Simulation summary

Calculations on Zr3ZnAl3 (C2/m) with r2SCAN yield a Zr 4d contribution to N(EF) in states per eV per Zr atom of 0.95, a Zn 3d contribution to N(EF) in states per eV per Zn atom of 0.019 and an Al 3p contribution to N(EF) in states per eV per Al atom of 0.21.

Calculations on Mo-site Nb in Y2Mo3O12 (P-42_1m) (4e (0.21, 0.71, 0.64)) with DD-RSH-CAM yield an acceptor ionization energy (0/1−) of 2.82 eV and a (0/1−) level's depth below the conduction band minimum of 4.23 eV.

With r2SCAN, we obtain for TlCuZrSeS2 (Cmcm) a ΔE_hull of 15 meV atom⁻¹, an energy of cohesion of 4.47 eV atom⁻¹, a density of 6.06 g/cm³ and a formation energy with SOC of -1.089 eV atom⁻¹.

Calculations on SrCo3P2 (C2/m) with r2SCAN yield a shear modulus of 63.4 GPa, an elastic modulus (E) of 154 GPa, a Poisson's coefficient ν of 0.22, a density of 6.02 g/cm³, a bulk modulus (K) of 87.0 GPa and an elastic anisotropy index Aᵁ of 0.97.

With r2SCAN with spin–orbit coupling, we obtain for C12H11NO2 (P-1) a SOC-induced valence-band spin splitting of 0.00 meV, a linear-in-k valence-band spin-splitting parameter of 0.00 eV Å, a spin-orbit-induced spin splitting in the conduction band of 0.00 meV and a spin-splitting strength α in the conduction band of 0.00 eV Å.

Calculations on Ba2Zn4Sn3Bi (P-4m2) with r2SCAN yield a plasma energy of 4.08 eV, a root-mean-square Fermi velocity of 8.66 ×10⁵ m/s, a ρλ of 29.9 ×10⁻¹⁶ Ω m², a plasma frequency along the direction where it is lowest of 1.29 eV, a highest plasma frequency ωp in any direction of 4.92 eV and a product of resistivity and electron mean free path along the most favourable axis of 21.4 ×10⁻¹⁶ Ω m².

Calculations on CrAl (P4/nmm) with r2SCAN yield a CIE L* of 77, a CIE a* of 0.00, a CIE 1976 b* coordinate of -2 and a chroma (C*ab) of 3.

With r2SCAN, we obtain for Ca2Pd3Cu (R-3m) a volume-normalised absorption cross-section of a small spherical particle in water over 400–700 nm of 21 μm²/μm³ and a volume-normalised absorption cross-section of a small spherical particle in water over 700–1350 nm of 5.8 μm²/μm³.

Calculations on KLa2NbO6 (C2/m) (temperature: 300, mass of: K, mass: 137.3) with Boltzmann equation in r2SCAN, with K's mass set to 137.3 yield a share of κ_lat due to interband phonon tunnelling at 300 K (r2SCAN, Boltzmann equation, mass substitution on one element) of 10.98 %, a Γ_4ph/Γ_total of heat-carrying phonons at 300 K (r2SCAN, BTE, mass of one element changed) of 6.9 %, a phonon mean free path at 50% cumulative lattice thermal conductivity at 300 K (BTE, r2SCAN, one element's mass changed) of 46.6 nm, a r2SCAN phonon thermal conductivity in the a direction at 300 K from Boltzmann transport theory with one element's mass artificially altered of 3.25 W/mK, a b-axis lattice thermal conductivity at 300 K (BTE, r2SCAN) with the atomic mass of one element changed of 3.88 W/mK and a r²SCAN Boltzmann transport lattice thermal conductivity κ_lat along c at 300 K with an artificial mass for one element of 2.84 W/mK.

With r2SCAN, we obtain for NdPd2Si2 (I4/mmm) a per-axis rms displacement of Nd atoms from equilibrium at 298 K of 0.073 Å, a per-axis rms displacement of Pd atoms from equilibrium at 298 K of 0.082 Å and a per-axis rms displacement of Si atoms from equilibrium at 298 K of 0.077 Å.

With r2SCAN+rVV10 shifted to the HSE06 gap, we obtain for Rb2HgCdBr6 (C2/m) a calculated absorption onset energy minus bandgap of 0.65 eV, an energy at which direct absorption first reaches 10 per micrometre of 3.02 eV, an α_dir(589 nm) of 0.27 per μm and a maximum theoretical PV efficiency for a 0.5-micrometer-thick absorber (direct absorption only) of 12.5 %.

With r2SCAN, we obtain for ZnAl2(SeO3)4 (Pc) an incompressibility of 69 GPa.

Calculations on PbGeSi (P-3m1) with PBEsol yield a volume of 25.9 Å³ per atom.

Calculations on the P vacancy in Zn2SnSiP4 (I-4) with r2SCAN with HSE06 band edges yield an unpaired-electron count n_unp at a net charge of +1 of 0.00, an unpaired-electron count n_unp at a net charge of 0 of 1 and an unpaired-electron count n_unp at a net charge of -1 of 0.00.

Calculations on V4GeC2P (P-6m2) with r2SCAN yield a product of resistivity and electron mean free path along the least favourable axis of 12.1 ×10⁻¹⁶ Ω m².

With r2SCAN, we obtain for Li3Ca2RuO6 (C2/m) a principal EFG component Vzz at the Ca site of 2.27 ×10²¹ V/m², an asymmetry parameter of the electric field gradient at Ca of 0.36, a magnitude of the Ca quadrupole coupling constant of 2.24 MHz, a highest Ca NQR frequency of 0.474 MHz, a principal EFG component Vzz at the Ru site of 2.15 ×10²¹ V/m² and an asymmetry parameter of the electric field gradient at Ru of 0.48.

With HISS, we obtain for Cd2ZnSeTeS (Cc) a CBM effective mass of 0.14 m_e.

Calculations on holes in rock-salt ZnO with r2SCAN with spin–orbit coupling yield a thermoelectric power at 900 K and a carrier density of 1e+18 cm⁻³ of 901 μV K⁻¹, a thermoelectric power at 900 K and a carrier density of 1e+19 cm⁻³ of 704 μV K⁻¹, a thermoelectric power at 900 K and a carrier density of 1e+20 cm⁻³ of 506 μV K⁻¹ and a thermoelectric power at 900 K and a carrier density of 1e+21 cm⁻³ of 308 μV K⁻¹.

With r2SCAN with HSE06's shift, we obtain for amorphous Ga7Te78Se15 (remark: a learned potential made the glass) a refractive index (1550 nm) of 4.359.

With r2SCAN, we obtain for NaPb2AlF8 (P-1) a volume of 15.4 Å³ per atom.

Calculations on SrHfP2 (R-3m) with r2SCAN yield a shear modulus of 57.4 GPa, an elastic modulus (E) of 140 GPa, a Poisson's coefficient ν of 0.22, a density of 5.99 g/cm³, a bulk modulus (K) of 82.9 GPa and an elastic anisotropy index Aᵁ of 0.63.

With r2SCAN, we obtain for Pb2UO5 (C2/c) an electron DOS mass mde of 22 m_e, a 300 K effective density of conduction-band states NC of 2.6e+21 per cm³, a spacing of the two lowest CBs of 0.00 eV, a mh of 2.2 m_e, a density-of-states mass md* for holes of 3.4 m_e and a 300 K effective density of valence-band states NV of 1.6e+20 per cm³.

With Boltzmann equation in PET-MAD, on a structure that the potential relaxed and DFT didn't, we obtain for MgCdSi (F-43m) (temperature: 300) an off-diagonal share of the lattice thermal conductivity at 300 K in an MLIP-based BTE calculation of 1.90 %, a 4-phonon scattering normalised by total scattering for heat-transporting modes at 300 K (phonon Boltzmann equation, MLFF) of 11.4 %, a Λ at κ_cum/κL = 0.5 (MLP-based phonon BTE, 300 K) of 89.6 nm, a κph(300 K) along a from Boltzmann transport with a machine-learned force field of 4.75 W/mK, a lattice thermal conductivity κb at 300 K from BTE calculations with an ML potential of 4.75 W/mK and a phonon thermal conductivity along the c axis at 300 K from the BTE with an ML potential of 4.75 W/mK.

With HSE06, we obtain for the complex formed by La-site Al and La-site Sr in A-type La2O3 an acceptor ionization energy (0/1−) of 0.84 eV and a (0/1−) level's depth below the conduction band minimum of 4.47 eV.

With r2SCAN+rVV10, we obtain for K2HoErTe4 (P2/m) an electron occupation of the 5p subshell per tellurium atom of 4.8 and an occupied Te 5p band center relative to the valence band maximum of -1.80 eV.

Calculations on NaZn2F5 (Cmcm) with r2SCAN+rVV10 yield a magnetic moment of 0.00 μ_B/atom.

Calculations on Y2Mn2Ni15 (R-3m) with r2SCAN yield a calculated VBM–CBM gap of 0.00 eV.

With r2SCAN, we obtain for Sc2SiSe (P4/mmm) a Bader partial charge averaged over Sc sites of 1.59 e, a Bader partial charge averaged over Si sites of -1.75 e and a Bader partial charge averaged over Se sites of -1.43 e.

Calculations on Yb2AlSbO6 (I4/m) with HSE06 yield a calculated minimum direct band gap of 0.56 eV.

Calculations on Na2VF6 (C2/m) with r2SCAN+U yield a hole effective mass at 21° from the c* axis of 8.0 m_e and a hole eff. mass (20° from [10−1]) of 12 m_e.

With r2SCAN, we obtain for alpha-ZrW2O8 an elastic stiffness constant C33 of 155 GPa, an elastic stiffness constant C44 of 27.4 GPa and an elastic stiffness constant C66 of 27.4 GPa. Experimentally, it has a C44 of 29.4 GPa (0 K, resonant ultrasound).

With r2SCAN, we obtain for δ-Pu (Fm-3m) an imaginary part of the interband dielectric function at 3 eV of 23 and an imaginary part of the interband dielectric function at 5 eV of 9.2.